[r2SCAN+rVV10] amorphous Si46Sr38Al16 oxide (remark: a learned potential made the glass): mass density = 3.377 g/cm³, Young's modulus (Y) = 66.171 GPa, avg. CN of cations = 5.170, mean bond length = 2.156 Å, per-atom formation energy = -3.200 eV/atom
[r2SCAN] WRu2Zn in P4/mmm (remark: metallic, and in good metals electrons carry most of the heat): ratio of bulk modulus to shear modulus = 2.58, vl = 5.34 km/s, S-wave velocity VS = 2.70 km/s, mean acoustic wave velocity = 3.03 km/s, Debye temperature = 373 K, κ_min = 1.0 W/mK
[r2SCAN] Na2Cd3O4 in C2/m: hole effective mass along the b axis = 0.44 m_0, effective hole mass mh parallel to [10−1] = 8.0 m_0
[r2SCAN] HgLa2C2 in C2/c: formation energy = -0.5 eV/atom
[HSE06] PtNaPS2O2 in Ima2: calculated bandgap energy = 3.2 eV
[r2SCAN] PdNbHf2 in P4/mmm: formation energy = -0.4 eV/atom
[r2SCAN] AlNi2MgY8 in Imm2: Al quadrupolar coupling constant CQ (absolute value) = 3.01 MHz, highest-frequency Al NQR line = 0.904 MHz
[r2SCAN] Cu8Pt3 in C2/m: average QTAIM atomic volume of Pt = 17.6 Å^3, average QTAIM atomic volume of Cu = 10.8 Å^3
[r2SCAN] WBa3O6 in P-1: Bader partial charge averaged over Ba sites = 1.58 e, Bader partial charge averaged over W sites = 3.13 e, Bader partial charge averaged over O sites = -1.31 e
[optB88-vdW] AuAg2Zn in P4/mmm: DOS within ~0.2 eV of EF = 0.278 states/eV per atom, average Fermi velocity = 11.89 10⁵ m/s
[r2SCAN] VHfB3 in Cmcm: 5d-projected electron count per Hf site in the occupied bands = 3.1, normalized first moment of the occupied Hf 5d projected density of states about EF = -4.28 eV, 3d-projected electron count per V site in the occupied bands = 3.8, normalized first moment of the occupied V 3d projected density of states about EF = -2.29 eV, 2p-projected electron count per B site in the occupied bands = 2.5, normalized first moment of the occupied B 2p projected density of states about EF = -4.81 eV
[HSE06+BSE] CSe2 in P4_2/mnm: Eb^exc of the direct-exciton ground state = 2.218 eV, optical gap (lowest bright exciton) = 2.585 eV
[DD-RSH-CAM] antifluorite Na2S in Fm-3m, native Na interstitial: (1+/0) donor level above the valence band = 4.83 eV, (1+/0) donor level below the conduction band = 0.11 eV
[HSE06] TiCuPSe5 in P-1, Nb at the Ti position, atomic position 2i: 0.23, 0.5, 0.5: (1+/0) donor level above the valence band = 0.03 eV, (1+/0) donor level below the conduction band = 0.90 eV
[PBEsol] PdNiCr8 in Cmmm (remark: doubtful): atomic volume = 12 Å³ per atom
[PBEsol] carlinite (Tl2S): atomic volume = 28 Å³ per atom [measured: volume = 28.71 Å³/atom (diffraction)]
[r2SCAN] La4O4Se3 in Amm2, T/K = 300: 100 × F_cubic/F_harmonic at classical thermal displacements = 16, 4ph percentage of the scattering rate of heat-carrying modes = 6, percentage of κ_lat carried by phonon coherences = 5
[r2SCAN and HSE06] PtGd2BaO5 in P4/mbm: maximum polar LO phonon wavenumber = 712 1/cm
[r2SCAN+rVV10 and r2SCAN] Mg4Te3Se in P-4m2 (remark: signs depend on the cell's orientation): piezoelectric tensor component e15 = 0.17 C/m2, piezoelectric tensor component e31 = 0.18 C/m2
[r2SCAN+rVV10] AcSbOS2 in P4/nmm: Ac-site Vzz = 17.5 ×10²¹ V/m², quadrupole asymmetry parameter for actinium = 0.00, Sb-site Vzz = -28.4 ×10²¹ V/m², quadrupole asymmetry parameter for antimony = 0.00, Sb quadrupolar coupling constant CQ (absolute value) = 372 MHz, highest-frequency Sb NQR line = 112 MHz
[r2SCAN] ReThB4 in Cmmm: interband contribution to ε2 at 3 eV = 14, interband contribution to ε2 at 5 eV = 13
[r2SCAN+U] langasite TaFe3Ba3Si2O14, T/K = 600: frequency below which phonons contribute 50% of κL in 100 nm grains = 48 1/cm, frequency below which phonons contribute 90% of κL in 100 nm grains = 310 1/cm
[r2SCAN] Ti2Sr2Sb2OF2 in I4/mmm: slope of ln(magnetic moment) vs. ln(volume) = 1.41, bulk modulus = 68.2 GPa
[r2SCAN+rVV10] HfRb2I5Br in I4mm: Rb-site Vzz = 0.51 ×10²¹ V/m², quadrupole asymmetry parameter for rubidium = 0.13, Rb quadrupolar coupling constant CQ (absolute value) = 1.66 MHz, highest-frequency Rb NQR line = 0.832 MHz, Hf-site Vzz = -7.68 ×10²¹ V/m², quadrupole asymmetry parameter for hafnium = 0.00
[r2SCAN + spin-orbit coupling] ordered Hg0.5Zn0.5O in R-3m, holes (remark: The undoped crystal's own electrons and holes change the coefficient by 10 μV/K or more up to 10¹⁸ per cm³ at 900 K, and the second set's often at heavier doping and lower temperature too. Those values hang on the gap, and on giving electrons and holes the same relaxation time. r2SCAN usually makes a gap too narrow. HSE06 gives these bands a gap of 2.28 eV): maximum S²σ/τ at 300 K = 55 ×10¹⁰ W/(m K² s), maximum S²σ/τ at 600 K = 100 ×10¹⁰ W/(m K² s), maximum S²σ/τ at 900 K = 130 ×10¹⁰ W/(m K² s)
[r2SCAN] ordered Hf0.75Zr0.25Al2 in P3m1: formation energy = -0.5 eV/atom
[HSE06] Sn3CoY3 in C2/m: calculated bandgap energy = 0.0 eV
[r2SCAN+rVV10] Mn3MoAs3 in P4/nmm: magnetic moment per atom = 1.1 μB/atom
[HSE06] SnCdAg2Te3S in Cm: calculated smallest valence-to-conduction band separation at the same k-point = 0.61 eV
[MACE-MPA-0 (machine-learned potential)] ZnCa3O4 in Pm: lowest ω_opt(Γ) (< 0 if imaginary) = 71.49 1/cm
[r2SCAN + spin-orbit coupling] GaKP2O7 in P2_1/c: r2SCAN+SOC band gap = 5.49 eV
[r2SCAN+rVV10] amorphous Ta58Pb36Nb6 oxide (remark: a learned potential made the glass): average Born effective charge of Nb = 5.74 e, average Born effective charge of O = -2.49 e, average Born effective charge of Pb = 3.24 e, average Born effective charge of Ta = 5.78 e